Compound	Space group	System	measured	Method	Remark	Result
a-La2O3-HfO2 (molar ratio 60:40)	-	-	-	r2SCAN+rVV10	a learned potential made the glass	harmonic phonon specific heat at 100 K 0.157 J/g·K; harmonic phonon specific heat at 150 K 0.220 J/g·K; harmonic phonon specific heat at 200 K 0.264 J/g·K; harmonic phonon specific heat at 250 K 0.293 J/g·K; harmonic phonon specific heat at 300 K 0.313 J/g·K; harmonic phonon specific heat at 400 K 0.336 J/g·K
monoclinic BaSiO3	P21/c	-	BaSiO3 (P212121): refractive index = 1.67	r2SCAN shifted to the HSE06 gap	-	long-wavelength index of refraction 1.70; high-frequency dielectric constant 2.88; RI at 589 nm 1.71; Δn(λ → ∞) 0.006; refractive-index anisotropy at 589 nm 0.007; Abbe value 62
monoclinic UFeGe	P21/m	-	band gap = 0 eV (a metal, no gap)	r2SCAN	-	calculated E_gap 0.00 eV
3R-MoTe2	-	I-for-Te substitution, site 3a at 0 0 0.42, in the growth that favours it most	-	r2SCAN+rVV10 with HSE06 band edges	further charges may be stable	defect formation energy E^f for a mid-gap Fermi level 1.54 eV